According to r²SCAN, hexagonal Ni<sub>4</sub>CaB in P6/mmm, No. 191 has a calculated band gap of 0.00 eV. According to HSE06, a random mixed crystal of Hf<sub>0.63</sub>Zr<sub>0.37</sub>Se<sub>2</sub> in P-3m1, No. 164 has a calculated band gap of 1.06 eV. At the HISS level, tetragonal Al<sub>2</sub>NiTa in P4/mmm, No. 123 shows a calculated band gap of 0.00 eV. At the rev-vdW-DF2 level, tetragonal InAg<sub>3</sub>Ba in I4mm, No. 107 shows a calculated band gap of 0.00 eV. According to HSE06, rhombohedral MnZnO<sub>3</sub> in R-3, No. 148 has a calculated band gap of 3.35 eV. At the HSE06 level, UP₂O₈I in C2/m, monoclinic shows a calculated band gap of 2.02 eV. At the rVV10 level, cubic InCu<sub>4</sub>Pd in F-43m, No. 216 shows a calculated band gap of 0.00 eV. According to HSE06, AuSnAs in C2 has a calculated band gap of 0.25 eV. At the HSEsol level, SnSb3 in R-3m (+2% uniaxial strain along [11-20]) shows a calculated band gap of 0.00 eV. At the HSE06 level, CsK2MnCl5 in I4/mcm shows a calculated band gap of 5.64 eV. According to HSE06, Li4SmTm3Te8 in R-3m (remark: 4f levels left out) has a calculated band gap of 1.57 eV. According to HSEsol, Zn2SiTe4 in I-4 has a calculated band gap of 1.57 eV. At the r²SCAN level, tetragonal Ag<sub>2</sub>PtY<sub>3</sub> in P4/mmm, No. 123 shows a calculated band gap of 0.00 eV. At the HSE06 level, orthorhombic potassium metagermanate in Cmc2<sub>1</sub>, No. 36 shows a calculated band gap of 4.92 eV. At the HSE06 level, MnAlO3 in Pnma shows a calculated band gap of 3.33 eV. At the G₀W₀@r2SCAN, plus r2SCAN's shift by spin-orbit coupling level, monoclinic hexaindium heptasulfide in P2<sub>1</sub>/m, No. 11 (on the r2SCAN structure) shows a calculated band gap of 1.07 eV. When it is measured, the band gap is 0.75 eV (intrinsic dark conductivity). At the DD-RSH-CAM+SOC level, rhombohedral BeCs<sub>4</sub>As<sub>2</sub> in R-3m, No. 166 (on the lattice of Cs4BeP2) shows a calculated band gap of 2.23 eV. At the HSE06 level, rhombohedral In<sub>4</sub>BP<sub>5</sub> in R3m, No. 160 (remark: doubtful) shows a calculated band gap of 0.37 eV. According to rSCAN, tetragonal RhTi<sub>2</sub> in I4/mmm, No. 139 has a calculated band gap of 0.00 eV. As measured, RhTi2 (phase not stated) has a band gap of 0 eV (a metal, no gap). At the WC level, orthorhombic ZnCd<sub>3</sub>Te<sub>3</sub>S in Pmm2, No. 25 (+2% uniaxial strain along [001]) shows a calculated band gap of 0.20 eV. According to CAM-B3LYP, monoclinic SnPb<sub>7</sub>S<sub>6</sub>Se<sub>2</sub> in C2/m, No. 12 (-1.5% biaxial strain in the (100) plane) has a calculated band gap of 2.84 eV. According to EV93, Al3AsSb2 in P3m1 (at 1 GPa) has a calculated band gap of 0.81 eV. According to r2SCAN+rVV10, monoclinic PrCsSiTe<sub>4</sub> in P2<sub>1</sub>/m, No. 11 (remark: 4f levels left out) has a calculated band gap of 1.25 eV. At the HSE06 level, a random mixed crystal of CaLu<sub>0.75</sub>Al<sub>1.25</sub>O<sub>4</sub> in Pnma, No. 62 shows a calculated band gap of 5.76 eV. According to vdW-DF-C09, rhombohedral Al<sub>3</sub>Ni<sub>4</sub>La in R-3m, No. 166 has a calculated band gap of 0.00 eV. At the HSE06 level, orthorhombic AuYCaS<sub>3</sub> in Cmcm, No. 63 shows a calculated band gap of 2.44 eV. At the r2SCAN+rVV10 level, Ba2IrN in P4/mmm shows a calculated band gap of 0.00 eV. At the HSE06 level, cubic Ta<sub>2</sub>MgN<sub>4</sub> in Fd-3m, No. 227 shows a calculated band gap of 1.27 eV. According to HSE06, orthorhombic Ir<sub>2</sub>Ga<sub>4</sub>In<sub>12</sub>O<sub>15</sub> in Pnn2, No. 34 has a calculated band gap of 2.39 eV. According to HSE06, In2Ga3As5 in Imm2 (+2% biaxial strain in the (001) plane) has a calculated band gap of 0.58 eV. Experiment gives Ga0.6In0.4As (alloy, F-43m) a band gap of 0.9 eV (polycrystal, direct, n-type, extrapolated to 0 K, optical absorption). According to evGW@r2SCAN, monoclinic Nb<sub>3</sub>Li<sub>2</sub>NaO<sub>6</sub> in Cm, No. 8 has a calculated band gap of 2.63 eV. At the r²SCAN level, cubic Zn<sub>9</sub>Mn<sub>4</sub> in I-43m, No. 217 shows a calculated band gap of 0.00 eV.